Computed values

We ran r2SCAN on rhombohedral Ge$_2$Mg$_2$Ni$_3$ (No. 160) and found that its Fermi-level density of states is 0.50 per eV per atom. When hexagonal BaGa$_2$O$_4$ (No. 182) is calculated with r2SCAN, the powder SHG coefficient is 0.00 pm/V and the max. d$_{SHG}$ (all polarizations parallel) is 0.00 pm/V. As measured, OSr (Fm-3m) at ambient pressure has an electron mass of 0.77 m_e (polaron, Hall mobility). When B2 OSr (5 GPa) is calculated with PBEsol+D3, the electron band mass is 0.45 m0. We ran r2SCAN+rVV10 on L21 Co$_2$MnSn(210) and found that its specific surface energy is 2.2 J m⁻². We ran r2SCAN+SOC on tetragonal AgHfZr (No. 107) and found that its density of electronic states g(E) within roughly 0.2 eV on either side of the Fermi level is 0.432 states/eV per atom and its mean carrier speed at the Fermi energy is 4.511 10⁵ m/s. When tetragonal Ga$_2$Ni$_9$Ti (No. 123) is calculated with r2SCAN, the real part of the relative permittivity at 633 nm is -14 and the ε$_2$ at 633 nm is 29. When rhombohedral EuRbS$_2$ (No. 166) is calculated with r2SCAN+rVV10, the ρλ figure of merit along the worst transport axis is 352 ×10⁻¹⁶ Ω m² and the spin polarisation of the current is 100 %. We ran r2SCAN on trigonal C$_2$Zr$_3$ (No. 164) and found that its Im ε$_{inter}$ at ħω = 0.5 eV is 64, its Im ε$_{inter}$ at ħω = 0.75 eV is 37, its Im ε$_{inter}$ at ħω = 1 eV is 20, its Im ε$_{inter}$ at ħω = 1.25 eV is 23, its Im ε$_{inter}$ at ħω = 1.5 eV is 21 and its Im ε$_{inter}$ at ħω = 2 eV is 14. In experiments on GeTe (Fm-3m), the volume is 27.16 Å³/atom (diffraction). When hexagonal GeTe (No. 194) is calculated with PBEsol, the V/N is 26 Å^3/atom. When orthorhombic Ta$_3$W$_5$ (No. 25) is calculated with AM05, the ΔH$_f$ is 0.0 eV atom⁻¹. We ran r2SCAN on orthorhombic Fe$_2$S$_4$Tl$_3$ (No. 62) and found that its electron band mass is 2.60 m0. When gamma-In$_2$Se$_3$ (No. 169) is calculated with r2SCAN+rVV10, the m$_h$* (ab plane) is 2.5 m0 and the hole eff. mass (c direction) is 1.6 m0. We ran r2SCAN on SrCu6Sn6 (Immm) and found that its optical reflectivity R at 450 nm is 67 %, its optical reflectivity R at 550 nm is 69 %, its optical reflectivity R at 633 nm is 69 % and its optical reflectivity R at 650 nm is 69 %. When trigonal Be$_2$MgN$_2$ (No. 164) is calculated with r2SCAN, the Mg RMS displacement per axis at 298 K is 0.061 Å, the Be RMS displacement per axis at 298 K is 0.065 Å and the N RMS displacement per axis at 298 K is 0.055 Å. When HfSe$_2$(0001) (P$\bar{3}$m1) with a Ni$_3$B(010) (Pnma) overlayer is calculated with r2SCAN+rVV10, the shortest interfacial contact distance is 2.20 Å and the interface dipole is -0.65 eV. When $\mathrm{Li_{Sr}}$ in tetragonal N$_2$Sr$_2$Zn (No. 139) is calculated with HSE06 (remark: further charges may be stable), the trap level E$_t$ − E$_v$ (+/-) is 0.07 eV and the trap depth E$_c$ − E$_t$ (+/-) is 1.60 eV.